Compound & Space group & measured & Functional & Vibrational entropy at 50 K [J/(mol K)] & Vibrational entropy at 100 K [J/(mol K)] & Vibrational entropy at 200 K [J/(mol K)] & Vibrational entropy at 298 K [J/(mol K)] & Vibrational entropy at 600 K [J/(mol K)] & Vibrational entropy at 1000 K [J/(mol K)] \\
\hline
CuRb$_2$Br$_3$ & Pnma, no. 62 & - & r2SCAN+rVV10 & 61.8 & 139.8 & 235.2 & 293.4 & 397.2 & 473.4 \\
BaSn$_4$P$_6$O$_{24}$ & R-3, no. 148 & - & r2SCAN & 46 & 154 & 388 & 592 & 1057 & 1460 \\
Rb2Al2Sb2O7 & P-3m1 & - & r2SCAN & 42 & 113 & 229 & 320 & 512 & 668 \\
ZnSiAs2 & R3m & ZnSiAs2 (I-42d): standard entropy 133.9 J/(mol K) & r2SCAN & 15.2 & 42.4 & 90.0 & 124.8 & 190.8 & 241.2 \\
Zn$_2$SrO$_3$ & Immm, no. 71 & - & r2SCAN & 10.2 & 40.8 & 101.4 & 148.8 & 244.8 & 319.2 \\
ε-magnesium hydroxyphosphate (Mg2(PO4)(OH)) & - & - & r2SCAN & 4.5 & 23.4 & 75.6 & 125.1 & 241.2 & 342.0 \\
Al$_3$Y$_5$C$_4$ & P4/mbm, no. 127 & - & r2SCAN & 14 & 67 & 180 & 272 & 461 & 610 \\
NiGeF$_6$ & R-3, no. 148 & - & r2SCAN+U & 8.8 & 38.4 & 106.4 & 164.0 & 286.4 & 384.0 \\
zinc-blende cadmium selenide (CdSe) & - & CdSe (P63mc): standard entropy 80.3 J/(mol K) (298 K) & r2SCAN+rVV10 & 17.4 & 38.0 & 67.4 & 86.2 & 120.4 & 145.8 \\
VNbO$_4$ & P2$_1$/c, no. 14 & - & r2SCAN+U & 3.6 & 18.0 & 60.0 & 100.2 & 189.6 & 262.2 \\
2H-tungsten ditelluride (WTe2) & - & WTe2 (Pmn21): standard entropy 132.7 J/(mol K) (298.15 K, adiabatic calorimetry) & r2SCAN+rVV10 & 14.1 & 41.1 & 83.1 & 111.0 & 162.0 & 200.1 \\
AlBiCl$_6$ & P2$_1$/c, no. 14 & - & r2SCAN+rVV10 & 55.2 & 126.4 & 229.6 & 300.0 & 432.0 & 532.8 \\
PdSnF6 & R-3 & - & r2SCAN & 20.0 & 63.2 & 144.0 & 206.4 & 332.8 & 431.2 \\
SnSr$_2$S$_3$F$_2$ & Pnma, no. 62 & - & r2SCAN & 24.0 & 80.8 & 179.2 & 249.6 & 382.4 & 483.2 \\
AgBS2 & P21 & - & r2SCAN & 24.0 & 50.0 & 90.4 & 120.4 & 181.2 & 230.0 \\
Co$_2$Y$_3$Ge$_4$ & C2/m, no. 12 & - & r2SCAN & 24.3 & 97.2 & 218.7 & 301.5 & 453.6 & 567.9 \\
HfSr$_2$S$_4$ & Pbam, no. 55 & - & r2SCAN+rVV10 & 25.2 & 75.6 & 164.5 & 226.8 & 343.7 & 431.9 \\
VMnF$_5$ & C2/c, no. 15 & - & r2SCAN+U & 14.7 & 51.1 & 121.1 & 175.7 & 286.3 & 372.4 \\
CaZrS$_3$O$_{12}$ & R3c, no. 161 & - & r2SCAN & 41 & 109 & 230 & 328 & 551 & 746 \\
Ca$_3$SrS$_4$ & Cmmm, no. 65 & - & r2SCAN & 13.6 & 64.8 & 164.8 & 236.0 & 370.4 & 471.2 \\
Zn$_3$SeS$_2$ & Cc, no. 9 & - & r2SCAN & 20.4 & 62.4 & 136.2 & 188.4 & 288.6 & 364.2 \\
alpha-yttrium fluorosulfide (YSF) & P4/nmm, no. 129 & - & r2SCAN & 3.6 & 18.3 & 51.3 & 76.5 & 125.7 & 163.2 \\
Ag$_2$BaSiSe$_3$S & P1, no. 1 & - & r2SCAN+rVV10 & 64.8 & 143.2 & 252.8 & 324.8 & 458.4 & 559.2 \\
TmLiSiO$_4$ & Pnma, no. 62 & - & r2SCAN & 8.4 & 31.5 & 81.9 & 126.0 & 225.4 & 308.7 \\
PuIn$_2$FeO$_8$ & Cmmm, no. 65 & - & r2SCAN+U & 18 & 66 & 169 & 256 & 439 & 586 \\
BiYSe$_3$ & P2$_1$/m, no. 11 & - & r2SCAN+rVV10 & 35.5 & 89.0 & 163.5 & 211.0 & 296.5 & 360.0 \\
anticotunnite lithium sulfide (Li2S) & - & Li2S (C1, Fm-3m): standard entropy 62.76 J/(mol K) (298.15 K) & r2SCAN & 2.7 & 14.1 & 42.3 & 65.7 & 113.4 & 150.6 \\
dithallium tritelluride (Tl2Te3) & C2/c, no. 15 & - & r2SCAN+rVV10 & 91.5 & 164.5 & 246.5 & 295.5 & 382.5 & 446.0 \\
VAlAsO$_6$ & P4$_2$nm, no. 102 & - & r2SCAN+U & 1.8 & 13.5 & 60.3 & 110.7 & 235.8 & 342.0 \\
Cr$_2$VC & Cmcm, no. 63 & - & r2SCAN & 1.6 & 12.4 & 44.8 & 73.6 & 135.2 & 184.4 \\
ZnAl10O16 & R3m & - & r2SCAN & 5 & 35 & 162 & 308 & 675 & 991 \\
ZnRb$_2$Cs$_2$As$_2$ & R-3m, no. 166 & - & r2SCAN+rVV10 & 97.3 & 191.8 & 302.4 & 370.3 & 490.7 & 579.6 \\